- Pd6BiTe (space group P4/mmm, No. 123): r2SCAN energy above hull 83 meV/atom, cohesive energy 3.83 eV/atom, states at Fermi level 0.86 per eV per atom, unenhanced Sommerfeld coefficient 16.24 mJ/(mol K²), density 11.87 g/cm³, formation energy with spin-orbit coupling -0.149 eV/atom
- HfMnAl (space group Amm2, No. 38): r2SCAN energy above hull 1 meV/atom, cohesive energy 4.78 eV/atom, states at Fermi level 0.61 per eV per atom, unenhanced Sommerfeld coefficient 4.29 mJ/(mol K²), density 8.69 g/cm³, formation energy with spin-orbit coupling -0.391 eV/atom
- Sr2Ir3Sb4 (space group Fmmm, No. 69): r2SCAN energy above hull 129 meV/atom, cohesive energy 4.45 eV/atom, states at Fermi level 0.55 per eV per atom, unenhanced Sommerfeld coefficient 11.70 mJ/(mol K²), density 9.51 g/cm³, formation energy with spin-orbit coupling -0.530 eV/atom
- Ca3Pd5Zn2 (space group P4/mbm, No. 127): r2SCAN energy above hull 81 meV/atom, cohesive energy 3.61 eV/atom, states at Fermi level 0.40 per eV per atom, unenhanced Sommerfeld coefficient 9.4 mJ/(mol K²), density 6.87 g/cm³
- C15 CaNi2 (space group Fd-3m): r2SCAN energy above hull 0.0 meV/atom, cohesive energy 3.92 eV/atom, states at Fermi level 0.74 per eV per atom, unenhanced Sommerfeld coefficient 5.22 mJ/(mol K²), density 5.80 g/cm³ [observed: Sommerfeld coefficient 18 mJ/(mol K²) (by relaxation calorimetry, on a single crystal)]
- Ca2VPt3Si4 (space group P-4m2): r2SCAN energy above hull 43 meV/atom, cohesive energy 5.35 eV/atom, states at Fermi level 0.47 per eV per atom, unenhanced Sommerfeld coefficient 11.2 mJ/(mol K²), density 7.86 g/cm³, formation energy with spin-orbit coupling -0.891 eV/atom
- Mn21Si2C6 (space group R3, No. 146): r2SCAN energy above hull 139 meV/atom, cohesive energy 4.23 eV/atom, states at Fermi level 0.52 per eV per atom, unenhanced Sommerfeld coefficient 35.4 mJ/(mol K²), density 7.05 g/cm³
- Sr2Pd6Ge (space group Fm-3m): r2SCAN energy above hull 0.0 meV/atom, cohesive energy 4.20 eV/atom, states at Fermi level 0.35 per eV per atom, unenhanced Sommerfeld coefficient 7.47 mJ/(mol K²), density 8.57 g/cm³
- Ca3LaPt8 (space group P3m1, No. 156): r2SCAN energy above hull 66 meV/atom, cohesive energy 5.64 eV/atom, states at Fermi level 0.57 per eV per atom, unenhanced Sommerfeld coefficient 16.0 mJ/(mol K²), density 13.16 g/cm³, formation energy with spin-orbit coupling -0.976 eV/atom
- NaSr3PtO6 (space group R-3c, No. 167): r2SCAN energy above hull 0.0 meV/atom, cohesive energy 4.87 eV/atom, states at Fermi level 0.42 per eV per atom, unenhanced Sommerfeld coefficient 10.9 mJ/(mol K²), density 6.20 g/cm³, formation energy with spin-orbit coupling -2.237 eV/atom
- V5Ge (space group Cmmm, No. 65): r2SCAN energy above hull 91 meV/atom, cohesive energy 4.71 eV/atom, states at Fermi level 0.87 per eV per atom, unenhanced Sommerfeld coefficient 12.24 mJ/(mol K²), density 6.77 g/cm³
- BaCa2LaIr (space group P4/mmm): r2SCAN energy above hull 34 meV/atom, cohesive energy 3.77 eV/atom, states at Fermi level 0.81 per eV per atom, unenhanced Sommerfeld coefficient 9.50 mJ/(mol K²), density 4.84 g/cm³, formation energy with spin-orbit coupling -0.299 eV/atom
- Hf2PtCu3 (space group P4mm, No. 99): r2SCAN energy above hull 68 meV/atom, cohesive energy 5.47 eV/atom, states at Fermi level 0.31 per eV per atom, unenhanced Sommerfeld coefficient 4.38 mJ/(mol K²), density 13.24 g/cm³, formation energy with spin-orbit coupling -0.451 eV/atom
- Y3Co2 (space group Pnnm): r2SCAN energy above hull 51 meV/atom, cohesive energy 4.40 eV/atom, states at Fermi level 0.65 per eV per atom, unenhanced Sommerfeld coefficient 7.60 mJ/(mol K²), density 5.50 g/cm³ [observed: density 5.58 g/cm³ (single crystal, X-ray density, X-ray diffraction)]
- Mg4Pd2PtAg (space group R-3m, No. 166): r2SCAN energy above hull 13 meV/atom, cohesive energy 3.59 eV/atom, states at Fermi level 0.31 per eV per atom, unenhanced Sommerfeld coefficient 5.92 mJ/(mol K²), density 7.86 g/cm³, formation energy with spin-orbit coupling -0.623 eV/atom
- MnPd4Au2 (space group P1, No. 1): r2SCAN energy above hull 26 meV/atom, cohesive energy 4.03 eV/atom, states at Fermi level 0.41 per eV per atom, unenhanced Sommerfeld coefficient 6.72 mJ/(mol K²), density 13.26 g/cm³, formation energy with spin-orbit coupling -0.257 eV/atom
- Tb3Se4 (space group I-43d, No. 220): r2SCAN energy above hull 109 meV/atom, states at Fermi level 0.66 per eV per atom, unenhanced Sommerfeld coefficient 10.92 mJ/(mol K²), density 8.02 g/cm³
- La8Ru2Rh3 (space group C2/m, No. 12): r2SCAN energy above hull 52 meV/atom, cohesive energy 5.13 eV/atom, states at Fermi level 0.59 per eV per atom, unenhanced Sommerfeld coefficient 17.9 mJ/(mol K²), density 6.89 g/cm³
- YCu2Si2 (space group P4/nmm, No. 129): r2SCAN energy above hull 74 meV/atom, cohesive energy 4.81 eV/atom, states at Fermi level 0.32 per eV per atom, unenhanced Sommerfeld coefficient 3.80 mJ/(mol K²), density 5.80 g/cm³
- BaSr2Zn2Ga2 (space group R-3m, No. 166): r2SCAN+rVV10 energy above hull 31 meV/atom, cohesive energy 2.58 eV/atom, states at Fermi level 0.65 per eV per atom, unenhanced Sommerfeld coefficient 10.78 mJ/(mol K²), density 4.39 g/cm³
- La3YRu8P8 (space group P4/mmm, No. 123): r2SCAN energy above hull 0.0 meV/atom, cohesive energy 5.82 eV/atom, states at Fermi level 0.44 per eV per atom, unenhanced Sommerfeld coefficient 20.8 mJ/(mol K²), density 7.52 g/cm³
- NdCuGe2 (space group Cmcm, No. 63): r2SCAN energy above hull 7 meV/atom, states at Fermi level 0.21 per eV per atom, unenhanced Sommerfeld coefficient 1.96 mJ/(mol K²), density 7.61 g/cm³
- La2RuRhB2N2 (space group P-4m2, No. 115): r2SCAN energy above hull 15 meV/atom, cohesive energy 6.32 eV/atom, states at Fermi level 0.29 per eV per atom, unenhanced Sommerfeld coefficient 5.52 mJ/(mol K²), density 7.86 g/cm³
- Ca3La2Au2 (space group C2/m, No. 12): r2SCAN energy above hull 47 meV/atom, cohesive energy 3.51 eV/atom, states at Fermi level 0.78 per eV per atom, unenhanced Sommerfeld coefficient 12.81 mJ/(mol K²), density 5.83 g/cm³, formation energy with spin-orbit coupling -0.531 eV/atom
- AgMgCr4Se8 (space group F-43m, No. 216): r2SCAN energy above hull 7 meV/atom, cohesive energy 3.60 eV/atom, states at Fermi level 0.40 per eV per atom, unenhanced Sommerfeld coefficient 13.3 mJ/(mol K²), density 5.27 g/cm³
- CoCr3Te8 (space group C2/m): r2SCAN+rVV10 energy above hull 47 meV/atom, cohesive energy 3.31 eV/atom, states at Fermi level 0.48 per eV per atom, unenhanced Sommerfeld coefficient 13.6 mJ/(mol K²), density 6.79 g/cm³, formation energy with spin-orbit coupling -0.293 eV/atom
- La3ScTe4 (space group Cmmm, No. 65): r2SCAN+rVV10 energy above hull 56 meV/atom, cohesive energy 5.03 eV/atom, states at Fermi level 0.71 per eV per atom, unenhanced Sommerfeld coefficient 13.28 mJ/(mol K²), density 6.38 g/cm³, formation energy with spin-orbit coupling -1.659 eV/atom
- BaLaPd8B2 (space group P6/mmm, No. 191): r2SCAN energy above hull 4 meV/atom, cohesive energy 4.86 eV/atom, states at Fermi level 0.29 per eV per atom, unenhanced Sommerfeld coefficient 8.3 mJ/(mol K²), density 9.38 g/cm³
- Th4PSe4 (space group C2/m, No. 12): r2SCAN+rVV10 energy above hull 28 meV/atom, cohesive energy 6.29 eV/atom, states at Fermi level 0.41 per eV per atom, unenhanced Sommerfeld coefficient 8.64 mJ/(mol K²), density 8.34 g/cm³, formation energy with spin-orbit coupling -1.865 eV/atom
- Sr2CoZnN (space group P4/mmm, No. 123): r2SCAN energy above hull 89 meV/atom, cohesive energy 3.29 eV/atom, states at Fermi level 0.42 per eV per atom, unenhanced Sommerfeld coefficient 4.90 mJ/(mol K²), density 4.92 g/cm³
- Sc11Pd4Ag9 (space group Cmmm, No. 65): r2SCAN energy above hull 33 meV/atom, cohesive energy 4.06 eV/atom, states at Fermi level 0.70 per eV per atom, unenhanced Sommerfeld coefficient 39.4 mJ/(mol K²), density 6.80 g/cm³
- LaMg4Pd2 (space group Cmmm): r2SCAN energy above hull 72 meV/atom, cohesive energy 3.17 eV/atom, states at Fermi level 0.50 per eV per atom, unenhanced Sommerfeld coefficient 8.26 mJ/(mol K²), density 4.87 g/cm³